Simulation summary

[r2SCAN] ZrYF7 (space group #4): electronic permittivity = 2.22, ionic permittivity = 5.62, refractive index = 1.49, birefringence = 0.012, reflectance below the gap = 0.039, electronic polarisability = 9.63 Å³ per formula unit
[r²SCAN and r²SCAN+rVV10] SnSrOSe (space group #62): electronic permittivity = 6.24, ionic permittivity = 7.99, refractive index = 2.50, birefringence = 0.383, reflectance below the gap = 0.183, electronic polarisability = 14.6 Å³ per formula unit
[HSE06] collinsite (Ca2Mg(PO4)2·2H2O): electronic permittivity = 2.65, refractive index = 1.63, birefringence = 0.041, reflectance below the gap = 0.057, electronic polarisability = 15.7 Å³ per formula unit; vs experimental value: refractive index 1.632 (at 589 nm, least principal value, optical mineralogy)
[r²SCAN+U and HSE06] alpha-manganese orthogermanate: electronic permittivity = 3.52, ionic permittivity = 6.50, refractive index = 1.88, birefringence = 0.082, reflectance below the gap = 0.093, electronic polarisability = 9.33 Å³ per formula unit; vs experimental value: Mn2GeO4 (high-pressure form, orthorhombic, Pbam): refractive index 2.04 (mean index)
[HSE06] TaRhSr2O6 (space group #225): electronic permittivity = 4.93, refractive index = 2.22, birefringence = 0.000, reflectance below the gap = 0.144, electronic polarisability = 17.0 Å³ per formula unit
[r²SCAN+U shifted to the HSE06 gap] SrGeMoO5 (space group C2/c): electronic permittivity = 6.11, birefringence at long wavelengths = 1.307, birefringence at 589 nm = 1.321, onset of direct absorption at 1 per μm = 1.29 eV, calculated onset above band gap = 0.02 eV, onset of direct absorption at 10 per μm = 1.29 eV
[r²SCAN+U and PBEsol+U] vanadium dioxide(M2) (space group #12) (remark: has imaginary modes): electronic permittivity = 10.6, refractive index = 3.25, birefringence = 0.282, reflectance below the gap = 0.280, electronic polarisability = 5.39 Å³ per formula unit, highest polar longitudinal frequency = 786 cm-1; vs experimental value: VO2 (P21/c): electronic permittivity 9.7, refractive index 2.51 (at 630 nm)
[HSE06] AgLaSeS (space group #166): electronic permittivity = 6.82, refractive index = 2.61, birefringence = 0.027, reflectance below the gap = 0.199, electronic polarisability = 15.9 Å³ per formula unit
[r2SCAN] Al3InP4 (space group #215): electronic permittivity = 7.85, ionic permittivity = 2.36, refractive index = 2.80, birefringence = 0.000, reflectance below the gap = 0.225, electronic polarisability = 28.8 Å³ per formula unit
[HSE06] Pd2OF3 (space group #6): electronic permittivity = 7.41, refractive index = 2.72, birefringence = 0.746, reflectance below the gap = 0.214, electronic polarisability = 12.6 Å³ per formula unit
[r²SCAN and HSE06] brannerite-type copper metavanadate (space group #12): electronic permittivity = 5.13, ionic permittivity = 8.99, refractive index = 2.26, birefringence = 0.190, reflectance below the gap = 0.150, electronic polarisability = 13.7 Å³ per formula unit
[r²SCAN and r²SCAN+rVV10] Mg3TeSe2 (space group #9): electronic permittivity = 4.54, ionic permittivity = 2.40, refractive index = 2.13, birefringence = 0.003, reflectance below the gap = 0.131, electronic polarisability = 21.9 Å³ per formula unit